DFT results

Crystal  Symmetry  Functional  Volume per atom [A^3/atom]  expt.
Fe5Al  P4/mmm  r2SCAN  12  -
Sc3Co2Si4  C2/m  r2SCAN  15  -
CuGaO2  I-42d  PET-OMAD-S (machine-learned potential)  12  CuGaO2 (R-3m): volume = 11.32 Å³/atom (diffraction)
ordered Mg0.75Zn0.25Se  P-43m  r²SCAN+rVV10  25  -
lacunar spinel GaV4Se8  F-43m  optB86b-vdW  20  volume = 20.02 Å³/atom (diffraction)
Rb2Au3Sb4  C2/m  r2SCAN  34  -
AlW4Mo5  P4/mmm  EAM (force field)  16  -
Sc13Sn2  P-1  r2SCAN  24  -
Ba2Ti11O24  P1  r2SCAN  12  -
V3Cr5  Cmmm  r2SCAN  13  -
marcasite-type RuP2  Pnnm  r2SCAN  15  volume = 14.42 Å³/atom (diffraction)
Pd6Au3Zn  P21/m  r2SCAN  16  -